First-principles data

Calculations on Co3Ca4C5 (space group P-1, triclinic) with r2SCAN meta-GGA yield an E_form of -0.14 eV/atom. Calculations on Sn6Ni6Sc (space group P6/mmm, hexagonal) with r2SCAN meta-GGA yield a real part ε1 of the complex permittivity for 633 nm light of 7.2 and an imaginary part of the dielectric constant at a wavelength of 633 nm of 21. With r2SCAN meta-GGA, we obtain for Mn12P23N (space group P1, triclinic) a maximum local moment m_max of 2.69 μB and a magnetisation μ0M of 0.00 T. With r2SCAN meta-GGA, we obtain for Ca4Cu2Ga3 (space group C2/m) a reflectance at 450 nm of 49 %, a reflectance at 550 nm of 63 %, a reflectance at 633 nm of 67 % and a reflectance at 650 nm of 67 %. Calculations on WCaBaF7 (space group P2_1/c, monoclinic) with r²SCAN+U yield a density-of-states mass of conduction electrons of 0.55 m_e, an effective density of states in the conduction band at 300 K of 1e+19 cm^-3, a CB1–CB2 separation within the CBM spin channel of 0.83 eV, a hole DOS mass mdh of 26 m_e, an effective density of states in the valence band at 300 K of 3.3e+21 cm^-3 and a VB1–VB2 splitting in the spin channel of the VBM of 0.00 eV. Calculations on FeCaP2O7 (space group P-1, triclinic) with r²SCAN+U yield a TCW of -15 K. Calculations on electron transport in γ-Li3PS4 with r²SCAN+SOC yield a Seebeck coefficient S at T = 900 K and doping concentration 1e+18 cm⁻³ of -728 uV/K, a Seebeck coefficient S at T = 900 K and doping concentration 1e+19 cm⁻³ of -530 uV/K, a Seebeck coefficient S at T = 900 K and doping concentration 1e+20 cm⁻³ of -333 uV/K and a Seebeck coefficient S at T = 900 K and doping concentration 1e+21 cm⁻³ of -141 uV/K. With r2SCAN meta-GGA, we obtain for Rh2NbTi3 (space group P4/mmm, tetragonal) (remark: metallic, and in good metals electrons carry most of the heat) a K/G of 4.19, a longitudinal wave speed cL of 5.47 km/s, a shear-wave speed cs of 2.33 km/s, a mean sound speed of 2.63 km/s, a Debye temp. of 314 K and a minimal lattice thermal conductivity (k_min) of 0.91 W/m-K. Calculations on interstitial Cr in rhombohedral Sb2Te3 (space group R-3m) with r²SCAN+rVV10 with HSE06 band edges (remark: further charges may be stable) yield an unpaired electron count at charge +1 of 5. Calculations on electron transport in Bi2CaSe4 (space group R-3m, rhombohedral) with HSE06+SOC yield a peak thermoelectric power factor per relaxation time at 600 K for a thermopower magnitude of 100 μV/K or more of 4.9 ×10¹⁰ W/(m K² s) and a peak thermoelectric power factor per relaxation time at 900 K for a thermopower magnitude of 100 μV/K or more of 8.3 ×10¹⁰ W/(m K² s). Calculations on Ni on Sb's site in orthorhombic BiSbSe3 (space group Pnma) (in the growth that favours it most) with r²SCAN+rVV10 with HSE06 band edges yield a midgap formation energy of 1.09 eV. With vdW-DF-cx, we obtain for Ga2Au6CaBa (space group P4mm, tetragonal) ((1+1) SL) (remark: doubtful: it includes the strain energy of another functional's geometry) an E_form of -0.51 eV/atom. Calculations on Ga2Cu2Ca (space group P4/nmm, tetragonal) with r2SCAN meta-GGA yield an elastic constant C11 of 127 GPa, an elastic constant C13 of 72.8 GPa, an elastic constant C44 of 27.3 GPa and an elastic constant C66 of 27.2 GPa. Calculations on Al2CuMn (space group P4/mmm, tetragonal) with r2SCAN meta-GGA yield a lowest zone-center optical phonon frequency (negative if imaginary) of 173.7 cm⁻¹. Calculations on Ca3Al2Se6O18 (space group R-3c, rhombohedral) with r2SCAN meta-GGA yield a square root of the c-axis mean-square displacement (MSD) of O at 298 K of 0.111 Å and an rms vibrational amplitude of oxygen in a direction perpendicular to c at 298 K of 0.088 Å. Calculations on CuMg2Cl6 (space group C2/m) with r²SCAN+rVV10 shifted to the HSE06 gap yield a refractive index at 3° from [001] at a wavelength of 589 nm of 1.85, an index of refraction at 589 nm approximately perpendicular to the bc-plane of 1.95 and a nb(589 nm) of 1.95. With HSE06 hybrid DFT, we obtain for the Ga_La defect in orthorhombic GaLaO3 a (0/+2) transition level above the valence band of 0.77 eV, a (0/+2) transition level below the conduction band of 4.65 eV, a (-2/0) transition level above the valence band of 3.68 eV and a (-2/0) transition level below the conduction band of 1.73 eV. With r2SCAN meta-GGA, we obtain for InCu2Pt3 (space group Cmmm, orthorhombic) a lightness (L*) of 79, a colour parameter a* of 3, a color parameter b* of -1 and a C* value in CIELAB color space of 3. With r²SCAN+rVV10, we obtain for TbHI2 (space group R3m, rhombohedral) an in-plane (ab) electron effective mass of 1.2 m_e and an electron effective mass along c of 0.47 m_e. Calculations on Ga3NiSc (space group Pnma, orthorhombic) with r2SCAN meta-GGA yield an electric field gradient Vzz at Sc of 1.73 ×10²¹ V/m², a ηQ(Sc) of 0.39, a magnitude of CQ(Sc) of 9.21 MHz, a highest-frequency Sc NQR line of 1.94 MHz, an electric field gradient Vzz at Ni of 1.15 ×10²¹ V/m² and a ηQ(Ni) of 0.57. With r²SCAN+rVV10, we obtain for Y2CaSe4 (space group Imma, orthorhombic) a Ca-projected ⟨ωph⟩ of 175 cm⁻¹, an Y-projected ⟨ωph⟩ of 145 cm⁻¹ and a Se-projected ⟨ωph⟩ of 136 cm⁻¹. With r2SCAN meta-GGA, we obtain for Sr2Cu3AuGe4 (space group P-4m2) a product of resistivity and electron mean free path along the least favourable axis of 18.5 ×10⁻¹⁶ Ω m². With r²SCAN+rVV10 with HSE06 band edges, we obtain for the V_Sr defect in Bi2Mg2Sr (space group P-3m1, trigonal) (growth conditions giving the lowest defect formation energy) a charge-state 0 formation energy (EF at the VB maximum) of 1.67 eV, a charge-state -1 formation energy (EF at the VB maximum) of 1.69 eV and a charge-state -2 formation energy (EF at the VB maximum) of 1.78 eV. Calculations on Ir2Rb3CsSb4 (space group Amm2, orthorhombic) with HSE06 hybrid DFT yield a calculated bandgap energy of 0.49 eV. Calculations on Al4InCuS8 (space group R3m, rhombohedral) with r2SCAN meta-GGA yield an in-plane (ab) electron effective mass of 0.56 m_e and an electron effective mass along c of 0.38 m_e. With r2SCAN meta-GGA, we obtain for MoGa2B (space group P-1) a mean atomic volume of 14.6 Å³/atom. Calculations on Rh4IrAl5 (space group P4/mmm) with r2SCAN meta-GGA yield an average QTAIM charge of Rh of -2.07 e, an average QTAIM charge of Ir of -2.40 e and an average QTAIM charge of Al of 2.14 e. With r2SCAN meta-GGA, we obtain for ZrCuTlSe3 (space group Cmcm, orthorhombic) (at T = 300 K) a phonon thermal conductivity along the a axis of 1.6 W/m-K, a κph ∥ b of 0.36 W/m-K and a κL along c of 1.2 W/m-K. Experiment gives ZrCuTlSe3 (Cmcm) a thermal conductivity of 0.88 W/(m K) (295 K) and a thermal conductivity of 1.15 W/(m K) (295 K). With r²SCAN+SOC, we obtain for holes in Ca6TeSe5 (space group C2/m) a Seebeck coefficient S at T = 300 K and doping concentration 1e+18 cm⁻³ of 479 uV/K, a Seebeck coefficient S at T = 300 K and doping concentration 1e+19 cm⁻³ of 285 uV/K, a Seebeck coefficient S at T = 300 K and doping concentration 1e+20 cm⁻³ of 117 uV/K and a Seebeck coefficient S at T = 300 K and doping concentration 1e+21 cm⁻³ of 31 uV/K. With r²SCAN+rVV10, we obtain for amorphous HfO2–MgO (94 mol% HfO2, 6 mol% MgO) (remark: a learned potential made the glass) a mass density of 9.28 g/cm3. Calculations on In on Cd's site in AgCd2AlO4 (space group I-42m) (in equilibrium with the phases into which the crystal would decompose) with r²SCAN with HSE06 band edges yield a charge-state +1 formation energy (EF at the VB maximum) of -0.95 eV and a charge-state 0 formation energy (EF at the VB maximum) of 0.39 eV. With PBEsol+D3(BJ), we obtain for Lu2Si2O7 (space group C2/m, monoclinic) (+3% biaxial strain parallel to (100)) an E_strain of 13.08 meV atom⁻¹ and an average in-plane stress (σxx + σyy)/2 (tensile > 0) of 5.662 GPa.